First-principles data

SiC (space group No. 156), +1.5% [11-20] uniaxial strain by hybrid DFT (HSE06) → average volume per atom 10 Å3/atom; vs experiment: unstrained SiC (R3m): volume 10.36 Å³/atom (diffraction)
LiSr₂CuO₄ (space group No. 123) by HSE03+SOC → incompressibility 100 GPa
WH (space group No. 194), under biaxial strain of -3% in the (0001) plane by DFT (PBEsol) (remark: without LO-TO splitting) → top zone-centre optical mode 1111 cm^-1
Cu₃Au(111) on top of BN(0001) (layered boron nitride structure) by r2SCAN+rVV10 with HSE06 band edges → Schottky barrier height for electrons 3.51 eV
V4SnC2As (space group P-6m2) by DFT (r2SCAN) (remark: metallic, and in good metals electrons carry most of the heat) → K/G 1.78, speed of sound (longitudinal) 6.54 km/s, transverse speed of sound 3.70 km/s, mean sound velocity v_m 4.12 km/s, Debye temp. 526 K, amorphous limit of the lattice thermal conductivity 1.4 W m⁻¹ K⁻¹
Ba₃In₂MoO₉ (space group No. 71) by DFT (r2SCAN) → per-axis rms displacement of Ba atoms from equilibrium at 298 K 0.085 Å, per-axis rms displacement of In atoms from equilibrium at 298 K 0.060 Å, per-axis rms displacement of Mo atoms from equilibrium at 298 K 0.056 Å, per-axis rms displacement of O atoms from equilibrium at 298 K 0.105 Å
Mg2SeI2 (space group R-3m), sheet, 2 layers by rev-vdW-DF2 → surface ionization energy 6.3 eV
EuRuTeO₆ (space group No. 163) by DFT (r2SCAN) → electric field gradient V_zz at O -9.90 ×10²¹ V/m², η of the EFG at O 0.92, unsigned quadrupole coupling constant (QCC) of O 6.13 MHz, highest ν_NQR(O) 1.64 MHz
Mo₃AlB₄ (space group No. 47) by DFT (r2SCAN) → modulus of rigidity 167 GPa, elastic modulus 415 GPa, Poisson coefficient 0.25, calculated density 7.32 g/cm³, incompressibility K 272 GPa, Ranganathan–Ostoja-Starzewski anisotropy index 0.05
LiP3O8 (space group C2/m) by DFT (PBEsol) → hole effective mass m_h* harmonically averaged over directions 1.797 m_0, median optical excitation energy 12.28 eV
Fm-3m YSe(100) on F-43m AlAs(100) by r2SCAN+rVV10 (remark: this method failed a lab check: work of separation) → work per unit area to separate the interface into two free surfaces 1.21 J/m²
Ba₂Zn₇F₁₈ (space group No. 2) by DFT (r2SCAN) → F_vib including zero-point energy at 50 K 45 meV atom⁻¹, F_vib including zero-point energy at 100 K 42 meV atom⁻¹, F_vib including zero-point energy at 200 K 29 meV atom⁻¹, F_vib including zero-point energy at 298 K 6 meV atom⁻¹, F_vib including zero-point energy at 600 K -105 meV atom⁻¹, F_vib including zero-point energy at 1000 K -311 meV atom⁻¹
Cu₂In (space group No. 227) by DFT (r2SCAN) → formation energy 0.0 eV atom⁻¹; vs experiment: Cu2In (η, P63/mmc): formation enthalpy -24 kJ/mol
Na2MoO2Se2 (space group C2/c), on the lattice of Na2MoO2S2 by hybrid DFT (HSE06) (remark: doubtful: it relaxed to a cell whose proportions differ from the given one's by over 8%; without LO-TO splitting) → top zone-centre optical mode 937 cm^-1
Pd₆AuAl₂ (space group No. 12) by DFT (r2SCAN) → real part of the relative permittivity at 633 nm -7.0, imaginary permittivity ε″ at 633 nm 19
SrCr₂F₆ (space group No. 12) by hybrid DFT (HSE06) → high-frequency dielectric constant 2.16, index of refraction (n) 1.47, birefringence 0.038, reflectivity below the band gap 0.036, electronic polarisability 9.19 Å³ per formula unit